DFT results

r2SCAN run on tetragonal SrCa₄Au₅ (P4/mmm) finished: reflectance (450 nm) = 41 %, reflectance (550 nm) = 34 %, reflectance (633 nm) = 59 %, reflectance (650 nm) = 63 %
r2SCAN run on orthorhombic YIrGe₂ (Immm) finished: net magnetic moment = 0.00 μB per atom
r2SCAN run on L12 VIr₃ finished: volume = 13.8 Å³ per atom [lab value: volume = 13.83 Å³/atom (diffraction)]
r2SCAN+rVV10 run on SrGa2Bi (P21/m) finished: reflectance (450 nm) = 54 %, reflectance (550 nm) = 54 %, reflectance (633 nm) = 55 %, reflectance (650 nm) = 55 %
HSE06+SOC run on mixed-valence perovskite CsAuBr₃ finished: undoped Seebeck coefficient (a, 600 K) = -24 μV/K, undoped Seebeck coefficient (a, 900 K) = -15 μV/K, undoped Seebeck coefficient (c, 600 K) = 770 μV/K, undoped Seebeck coefficient (c, 900 K) = 565 μV/K
r2SCAN run on NiIrGe2 (P21/c), -2.25% biaxial strain in the (001) plane finished: density of states within about 0.4 eV of the Fermi level = 0.303 states/eV per atom, energy relative to the unstrained cell = 11.73 meV/atom, mean in-plane stress, positive in tension = -5.810 GPa
PBEsol run on BaAlGeF (P4/nmm) finished: formation energy = -1.75 eV per atom
r2SCAN+U run on Ba2La2MnW2O12 (R-3m) finished: hole mass (in the ab plane) = 2.4 m_e
HSE06 run on orthorhombic PbGaO(BO₃) (Pnma) finished: electronic permittivity = 3.89, refractive index = 1.97, birefringence = 0.110, reflectance below the gap = 0.107, electronic polarisability = 10.1 Å³ per formula unit
HSE06+SOC run on FeAs2 (Pnnm), electrons finished: Seebeck coefficient at 300 K (doping 1e+18 per cm³) = -585 μV/K, Seebeck coefficient at 300 K (doping 1e+19 per cm³) = -388 μV/K, Seebeck coefficient at 300 K (doping 1e+20 per cm³) = -198 μV/K, Seebeck coefficient at 300 K (doping 1e+21 per cm³) = -61 μV/K
r2SCAN run on MgRhIn2 (Fm-3m) finished: formation energy = -0.25 eV per atom
r2SCAN run on Sc2MoO6 (P42/mnm) finished: mean longitudinal polar phonon = 80 meV
r2SCAN run on cubic Ba₆Sr₂₁O₂₆ (Fm-3m) (remark: the magnetic order is undecided) finished: largest atomic moment = 0.03 μB, magnetisation = 0.01 T, size of the spin polarisation at Fermi level = 6 %
r2SCAN run on a-Zr₂Al₂O₇, Pb-for-Al substitution, averaged over sites (remark: the same calculation in HSE06 failed its lab check; a learned potential made the glass) finished: transition level above valence band (+1/0) = 1.78 eV, transition level above valence band (0/-1) = 1.13 eV, transition level above valence band (+1/-1) = 1.46 eV
r2SCAN run on orthorhombic ZrMn₅Al (Pnma) finished: quadrupole coupling size (Al) = 3.44 MHz, highest NQR line (Al) = 0.974 MHz
PET-OMat-S (machine-learned potential) run on orthorhombic HfCoB₃ (Cmcm) finished: formation energy = -0.67 eV per atom
r2SCAN run on orthorhombic YMg₄Cu (Cmmm), (110) facet, terminated by Mg over Mg and Mg finished: work function = 3.57 eV
r2SCAN run on tetragonal In₈Sn (I4/mmm) finished: resistivity times mean free path along worst axis = 9.73 ×10⁻¹⁶ Ω m²
r2SCAN run on tetragonal Y₃MgOs₂Ir₂ (P4/mmm) (remark: the magnetic order is undecided) finished: largest atomic moment = 0.74 μB, magnetisation = 0.00 T, size of the spin polarisation at Fermi level = 0.00 %, lead of parallel spins over the best other order = -3 meV per magnetic atom
r2SCAN+rVV10 run on SiSb2 (Pbam) finished: energy above hull = 102 meV/atom, cohesive energy = 3.37 eV/atom, density = 5.10 g/cm³, formation energy with spin-orbit coupling = 0.104 eV/atom
r2SCAN run on hexagonal La₃PdPt₂In₃ (P-62m) finished: states at the Fermi level per eV per atom of its element (La 5d) = 0.94, states at the Fermi level per eV per atom of its element (La 4f) = 0.14, states at the Fermi level per eV per atom of its element (Pd 4d) = 0.30, states at the Fermi level per eV per atom of its element (Pt 5d) = 0.20, states at the Fermi level per eV per atom of its element (In 5s) = 0.049, states at the Fermi level per eV per atom of its element (In 5p) = 0.91
PBE0 run on theta-Al₂O₃ (C2/m), N-for-O substitution next to a F-for-O substitution finished: transition level above valence band (+2/+1) = 1.15 eV, transition level above valence band (+1/0) = 2.23 eV, transition level above valence band (0/-2) = 6.86 eV
r2SCAN+U shifted to the HSE06 gap run on triclinic La₄FeGa₃O₁₂ (P-1) finished: refractive index at 589 nm (at 12° from c) = 2.13, refractive index at 589 nm (at 11° from b) = 2.14, refractive index at 589 nm (along a) = 2.16
r2SCAN+rVV10 run on a-As-Se-Ge-In (32 at.% Se, 23 at.% Ge and 10 at.% In, balance As) (remark: a learned potential made the glass) finished: mean Born charge (As) = -0.21 e, mean Born charge (Ge) = 1.95 e, mean Born charge (In) = 3.03 e, mean Born charge (Se) = -2.11 e
r2SCAN run on double perovskite La₂ZnIrO₆ finished: mean phonon frequency (La) = 124 cm-1, mean phonon frequency (Zn) = 178 cm-1, mean phonon frequency (Ir) = 184 cm-1, mean phonon frequency (O) = 384 cm-1
r2SCAN run on orthorhombic PtSi (Pnma), Ir as a dilute alloying solute (remark: it replaces Pt; with a chemical potential of -1.38 eV for the replaced atom) finished: heat of solution from its element = -1.82 eV
r2SCAN+rVV10 run on YOF(0001)/CaZnF₄(112) interface finished: work of separation = 1.24 J/m², shortest distance across = 1.99 Å, interface dipole = -0.0781 eV
r2SCAN with the coupling to phonons run on ScTiN2 (R-3m) finished: Sommerfeld coefficient γ in r2SCAN = 4.50 mJ/(mol K²)
r2SCAN run on V12CoSn3 (Pmmm) finished: states at Fermi level with spin-orbit coupling = 1.02 per eV per atom
vdW-DF3-opt1 run on orthorhombic Mo₂Pd₂GeSi (Pmc2₁) finished: theoretical band gap = 0.00 eV
LDA run on Lu2O2Te (P-3m1), +0.5% biaxial strain in the (10-10) plane (remark: doubtful: the gap is so narrow that the bands may be crossed or inverted) finished: theoretical band gap = 0.11 eV
r2SCAN run on Zr3N2 (P-3m1) finished: permittivity at 633 nm (ε1) = 3.0, permittivity at 633 nm (ε2) = 23